First-principles data

- rhombohedral germanium(II) telluride, at 1 GPa: PBEsol (remark: doubtful: the gap is so narrow that the bands may be inverted) hole mass (harmonic mean over directions) 0.101 m_e [lab value: GeTe (R3m): hole mass 0.3 m_e (2e+20 carriers per cm³, density-of-states)]
- orthorhombic CsPbBr3 (Pnma): r2SCAN+rVV10 share of Pb s in the valence edge 26 %
- ThIrSi (P63/mmc): r2SCAN volume 21 Å³ per atom
- B1 sodium fluoride, at 1.5 GPa: LDA volume 11 Å³ per atom [lab value: NaF (Fm-3m) at ambient pressure: volume 12.49 Å³/atom (341 K, diffraction)]
- rubidium hexafluorotantalate(V) (No. 225): HSE06 calculated least direct gap 8.86 eV, density 2.96 g/cm³, energy above competing phases -69 meV/atom
- Sr2ClF3 (No. 224): PBEsol mean electronic relative permittivity 2.491, long-wavelength refractive index (mean over directions) 1.578, birefringence (extraordinary less ordinary index) 0.000
- Na3VNF5 (No. 2): r2SCAN+U volume 16 Å³ per atom
- rock-salt magnesium selenide, -1.5% uniaxial strain along [110]: GW (G0W0 from PBEsol) calculated band gap 2.8 eV [lab value: unstrained MgSe (zinc blende, F-43m): band gap 4.05 eV (300 K)]
- intermetallic ZrTi4Zn2 (No. 139): r2SCAN energy of formation -0.1 eV per atom
- ordered Zr0.5Ti0.5S3 (No. 6): vdW-DF-cx exfoliation energy 22.9 meV/Å²
- intermetallic CsRb2Au3Bi2 (No. 166): r2SCAN+rVV10 shear modulus 10 GPa, Young's modulus 26 GPa
- Tl2AgSbS4 (No. 15): r2SCAN+rVV10 density 5.90 g/cm³, energy above competing phases 65 meV/atom, cohesive energy 3.13 eV/atom
- Ti2CSn MAX phase (P63/mmc), +2% uniaxial strain along [0001], other dimensions held: LDA density of states within about 0.2 eV of the Fermi level 0.472 states/eV per atom, energy relative to the unstrained cell 4.763 meV/atom, uniaxial stress, positive in tension 5.372 GPa
- intermetallic PtAg3 (No. 47): PET-MAD-S 1.6 (machine-learned potential) shear modulus (Hill average) 31.20 GPa, Young's modulus (Hill average) 85.52 GPa, Poisson's ratio (Hill average) 0.370, longitudinal speed of sound in a polycrystal 3.436 km/s, transverse speed of sound in a polycrystal 1.558 km/s, elastic Debye temperature 204.4 K
- titanium iron antimonide TiFeSb (No. 216), transition: Curie: PBE force theorem Curie-Weiss temperature by the force theorem 424 K, magnon bandwidth by the force theorem 231 meV, spin-wave stiffness by the force theorem 732 meV Å²
- copper tantalum telluride (No. 215), temperature: 300, bands: hse06, carriers: electrons, doping: 19: strained cells' levels (r2SCAN, without spin-orbit coupling) electrons' deformation potential 2.1 eV